DFT results

Crystal & Space group & System & Functional & Remark & Result & experiment \\
\hline
rock-salt BaO & Fm$\bar{3}$m & pressurized to 3 GPa & DFT (LDA) & - & mean linear thermal expansion coefficient at 300 K 8.892 10⁻⁶/K; mean Grüneisen parameter at 300 K 1.361; heat capacity at constant pressure at 300 K 47.02 J/(mol K); entropy at 298.15 K 68.30 J/(mol K) & BaO (Fm-3m) at ambient pressure: heat capacity = 47.78 J/(mol K); BaO (cubic, Fm-3m) at ambient pressure: linear thermal expansion coefficient = 17.8 10⁻⁶/K, standard entropy = 72.1 J/(mol K) (298 K); BaO (rock salt, Fm-3m) at ambient pressure: Grüneisen parameter = 1.631 (298 K) \\
rock-salt RbBr & Fm$\bar{3}$m & - & DFT (PBEsol) & - & mean linear thermal expansion coefficient at 300 K 40.05 10⁻⁶/K; mean Grüneisen parameter at 300 K 1.640; heat capacity at constant pressure at 300 K 52.32 J/(mol K); entropy at 298.15 K 108.30 J/(mol K) & linear thermal expansion coefficient = 36.98 10⁻⁶/K (rock-salt, single crystal, 270 K, interferometry), Grüneisen parameter = 1.46 (NaCl structure, high-temperature limit), heat capacity = 51.4 J/(mol K) (283 K), standard entropy = 109.96 J/(mol K) (298 K) \\
rock-salt SrO & Fm$\bar{3}$m & - & DFT (PBEsol) & - & mean linear thermal expansion coefficient at 300 K 12.86 10⁻⁶/K; mean Grüneisen parameter at 300 K 1.645; heat capacity at constant pressure at 300 K 45.76 J/(mol K); entropy at 298.15 K 54.72 J/(mol K) & linear thermal expansion coefficient = 14 10⁻⁶/K (ceramic), Grüneisen parameter = 1.694 (rock salt, 298 K, thermodynamic, from expansion, bulk modulus and heat capacity), heat capacity = 45 J/(mol K) (298 K), standard entropy = 54.4 J/(mol K) (298.15 K, evaluated compilation) \\
rock-salt ScSe & - & - & DFT (PBEsol) & - & mean linear thermal expansion coefficient at 300 K 14.64 10⁻⁶/K; mean Grüneisen parameter at 300 K 1.990; heat capacity at constant pressure at 300 K 49.22 J/(mol K); entropy at 298.15 K 69.10 J/(mol K) & - \\
ordered Rb$_{0.25}$K$_{0.75}$H & Pm$\bar{3}$m & - & DFT (PBEsol) & doubtful & mean linear thermal expansion coefficient at 300 K 37.87 10⁻⁶/K; mean Grüneisen parameter at 300 K 1.167; heat capacity at constant pressure at 300 K 39.90 J/(mol K); entropy at 298.15 K 54.16 J/(mol K) & - \\
ordered Cs$_{0.25}$Rb$_{0.75}$Br & Pm$\bar{3}$m & - & DFT (PBE) & - & mean linear thermal expansion coefficient at 300 K 44.72 10⁻⁶/K; mean Grüneisen parameter at 300 K 1.695; heat capacity at constant pressure at 300 K 52.88 J/(mol K); entropy at 298.15 K 114.74 J/(mol K) & - \\
rock-salt RbF & - & - & DFT (PBE) & - & mean linear thermal expansion coefficient at 300 K 37.41 10⁻⁶/K; mean Grüneisen parameter at 300 K 1.668; heat capacity at constant pressure at 300 K 51.00 J/(mol K); entropy at 298.15 K 83.28 J/(mol K) & linear thermal expansion coefficient = 27 10⁻⁶/K (rock-salt), Grüneisen parameter = 1.37 (NaCl structure, 298 K, thermal expansion data), heat capacity = 12.6 cal/(mol K) (298 K), standard entropy = 18 cal/(mol K) (298 K) \\
AlB2-type YB$_2$ & - & - & PET-OMAD-S (machine-learned potential) & - & mean linear thermal expansion coefficient at 300 K 7.351 10⁻⁶/K; mean Grüneisen parameter at 300 K 1.341; heat capacity at constant pressure at 300 K 54.54 J/(mol K); entropy at 298.15 K 45.69 J/(mol K) & linear thermal expansion coefficient = 8.5 10⁻⁶/K (along c, 300 to 900 K) \\
ordered AlAs$_{0.75}$P$_{0.25}$ & P$\bar{4}$3m & - & DFT (PBEsol) & - & mean linear thermal expansion coefficient at 300 K 3.677 10⁻⁶/K; mean Grüneisen parameter at 300 K 0.517; heat capacity at constant pressure at 300 K 43.54 J/(mol K); entropy at 298.15 K 52.08 J/(mol K); birefringence (extraordinary less ordinary index) 0.000 & - \\
Cr & Im$\bar{3}$m & - & DFT (PBE) & - & mean linear thermal expansion coefficient at 300 K 6.754 10⁻⁶/K; mean Grüneisen parameter at 300 K 1.619; heat capacity at constant pressure at 300 K 22.76 J/(mol K); entropy at 298.15 K 22.82 J/(mol K) & linear thermal expansion coefficient = 4.9 10⁻⁶/K (298 K, CRC Handbook value), Grüneisen parameter = 1.19, heat capacity = 23.9 J/(mol K) (at STP), standard entropy = 24 J/(mol K) (298 K) \\
MgO & Fm-3m & - & DFT (PBEsol) & - & mean linear thermal expansion coefficient at 300 K 10.72 10⁻⁶/K; mean Grüneisen parameter at 300 K 1.569; heat capacity at constant pressure at 300 K 37.70 J/(mol K); entropy at 298.15 K 27.48 J/(mol K) & linear thermal expansion coefficient = 10.5 10⁻⁶/K (300 K, handbook value), Grüneisen parameter = 1.5 (rock salt), heat capacity = 37.15 J/(mol K) (periclase, 298 K), standard entropy = 6.44 cal/(mol K) (periclase, 298 K) \\
rock-salt PbTe & - & pressurized to 2 GPa & DFT (PBEsol) & - & mean linear thermal expansion coefficient at 300 K 13.70 10⁻⁶/K; mean Grüneisen parameter at 300 K 1.744; heat capacity at constant pressure at 300 K 50.32 J/(mol K); entropy at 298.15 K 104.76 J/(mol K) & PbTe (Fm-3m) at ambient pressure: standard entropy = 110 J/(mol K) (298.15 K, evaluated compilation); PbTe (rock salt, Fm-3m) at ambient pressure: linear thermal expansion coefficient = 20.4 10⁻⁶/K (300 K); PbTe (rocksalt, Fm-3m) at ambient pressure: Grüneisen parameter = 2.03 (temperature-independent value, diffraction), heat capacity = 50.2 J/(mol K) (300 K) \\
zinc-blende ZnSe & F-43m & - & DFT (PBEsol) & - & mean linear thermal expansion coefficient at 300 K 7.376 10⁻⁶/K; mean Grüneisen parameter at 300 K 0.828; heat capacity at constant pressure at 300 K 47.54 J/(mol K); entropy at 298.15 K 72.28 J/(mol K) & linear thermal expansion coefficient = 7.2 10⁻⁶/K (300 K), Grüneisen parameter = 0.75 (high-temperature value, thermal expansion), heat capacity = 51.4 J/(mol K), standard entropy = 16.8 cal/(mol K) (298 K) \\
galena (PbS) & Fm-3m & at 1 GPa & DFT (PBEsol) & - & mean linear thermal expansion coefficient at 300 K 16.27 10⁻⁶/K; mean Grüneisen parameter at 300 K 1.986; heat capacity at constant pressure at 300 K 49.60 J/(mol K); entropy at 298.15 K 86.96 J/(mol K) & PbS (Fm-3m) at ambient pressure: Grüneisen parameter = 1.98 (polycrystal, 320 K), heat capacity = 50.25 J/(mol K) (298 K), standard entropy = 91 J/(mol K) (298 K); PbS (galena, Fm-3m) at ambient pressure: linear thermal expansion coefficient = 19 10⁻⁶/K (300 K) \\
zinc-blende ZnS & F-43m & - & DFT (PBEsol) & - & mean linear thermal expansion coefficient at 300 K 6.710 10⁻⁶/K; mean Grüneisen parameter at 300 K 0.824; heat capacity at constant pressure at 300 K 45.18 J/(mol K); entropy at 298.15 K 58.56 J/(mol K) & linear thermal expansion coefficient = 6.8 10⁻⁶/K (cubic, 300 K), Grüneisen parameter = -0.14 (zincblende, low-temperature limit, from thermal expansion), heat capacity = 46 J/(mol K) (298.15 K, evaluated table of thermochemical data), standard entropy = 57.7 J/(mol K) (cubic, 298 K) \\
Na$_3$Sc$_2$InS$_6$ & C2/m & - & PET-OMAD-S (machine-learned potential) & - & mean linear thermal expansion coefficient at 300 K 17.21 10⁻⁶/K; mean Grüneisen parameter at 300 K 1.346; heat capacity at constant pressure at 300 K 283.0 J/(mol K); entropy at 298.15 K 360.2 J/(mol K) & - \\